Computed values

compound; symmetry; system; experiment; functional; result
MgFe2F7; P1; -; -; r2SCAN+U; theoretical smallest direct gap 0.97 eV
rock salt LiF; -; -; band gap 13.7 eV (single crystal, optical absorption), density 2.638 g/cm³ (NaCl structure); PBE0; "theoretical smallest direct gap 12.29 eV; density 2.67 g/cm³"
LiCoGeO4; Imma; non-spin-polarized; -; r2SCAN+U; theoretical smallest direct gap 3.28 eV
Tl3Bi2O4Br3; P4/mmm; -; -; r2SCANh; "theoretical smallest direct gap 2.82 eV; density 8.43 g/cm³; energy relative to the most stable decomposition products 5 meV per atom"
cubic K3Bi; Fm-3m; -; -; HSE; theoretical smallest direct gap 0.78 eV
BaPaNbO6; P-6c2; -; -; HSE; theoretical smallest direct gap 4.98 eV
Na3PS4; P-43m; -; "Na3PS4 (P-421c): band gap 4.05 eV (powder, UV-vis diffuse reflectance); Na3PS4 (cubic, I-43m): density 2.2 g/cm³ (approximate value)"; HSE; "theoretical smallest direct gap 4.50 eV; density 1.20 g/cm³"
LaPaO4; P4/mmm; -; -; r²SCAN; theoretical smallest direct gap 2.87 eV
Cs2PtCl3F3; R3m; -; -; r2SCAN+rVV10; theoretical smallest direct gap 2.69 eV
ordered Rb0.5Li0.5Sn; Fd-3m; -; -; HSE; theoretical smallest direct gap 1.19 eV
KCuS; Pnma; -; -; HSE; theoretical smallest direct gap 3.00 eV
NaBeSb; P6_3/mmc; -; density 3.71 g/cm³ (Ni2In type, directly measured density); HSEsol; "theoretical smallest direct gap 2.12 eV; density 3.76 g/cm³; energy relative to the most stable decomposition products -5 meV per atom"